First-principles data

## V2OsSi in Ama2
r2SCAN meta-GGA results
calculated bandgap energy: 0.00 eV

## Mg2PdIn2 in P4/mmm
r2SCAN meta-GGA results
calculated bandgap energy: 0.00 eV

## double perovskite Sr2AlNbO6
HSE06 hybrid DFT results
calculated bandgap energy: 4.52 eV

## antifluorite Ca2Ge
HSE06@PBE results
calculated bandgap energy: 1.09 eV

## CdBe3SSe3 in R3m
GW (G₀W₀@PBE) results
calculated bandgap energy: 3.60 eV

## ZnIn2Se4 in I-4
HSEsol results
calculated bandgap energy: 1.89 eV
lab value: band gap 1.82 eV (defect chalcopyrite, 298 K)

## YCuTeSe in P3m1
r2SCAN meta-GGA results
calculated bandgap energy: 1.10 eV

## SnClF in Pnma
HSE06 hybrid DFT results
calculated bandgap energy: 3.85 eV

## Mg2Si in Fm-3m, biaxially strained by -2.4% in the (001) plane
HSE06 hybrid DFT results
calculated bandgap energy: 0.42 eV
lab value: unstrained Mg2Si (antifluorite, Fm-3m): band gap 0.77 eV (0 K, indirect)

## HfSiC2 in P63mc, +0.8% biaxial strain in the (0001) plane
HSE06@PBE results
calculated bandgap energy: 1.91 eV

## Ho3Hg in P63/mmc
r2SCAN meta-GGA results
remark: 4f levels left out
calculated bandgap energy: 0.00 eV

## CsGaCl4 in I41/a, start: r²SCAN
GW (G₀W₀@r2SCAN) results
calculated bandgap energy: 8.02 eV

## LiBeP in P63/mmc
HSE06 hybrid DFT results
calculated bandgap energy: 2.17 eV

## Li2HOI in Pnma
B3LYP results
calculated bandgap energy: 5.94 eV

## CsKTlAsS3 in P1
r2SCAN+rVV10 results
calculated bandgap energy: 2.34 eV

## SiB2O5 in C2
evGW0 results
calculated bandgap energy: 10.23 eV

## AlB2N2P in P3m1, biaxially strained by -1.5% in the (0001) plane
PBE0 results
calculated bandgap energy: 1.20 eV

## LaBi2O4I in P4/mmm
HSE06 hybrid DFT results
calculated bandgap energy: 2.05 eV

## Fe6SiP2 in P-6
DFT (PBE) results
calculated bandgap energy: 0.00 eV

## Cs2AgBiBr6 double perovskite
HSE06 hybrid DFT results
calculated bandgap energy: 2.07 eV
lab value: band gap 2.19 eV (double perovskite, earlier high-pressure experiment)

## NaAuF4 in I4/mcm
HSE06 hybrid DFT results
calculated bandgap energy: 4.45 eV

## cristobalite-type BAsO4 in I-4, at 5 GPa
DFT (PBEsol) results
calculated bandgap energy: 4.50 eV

## Au2O3 in Fdd2
r2SCAN meta-GGA results
calculated bandgap energy: 1.30 eV

## InAlZnO4 in R3m
DFT (PBE) results
calculated bandgap energy: 1.79 eV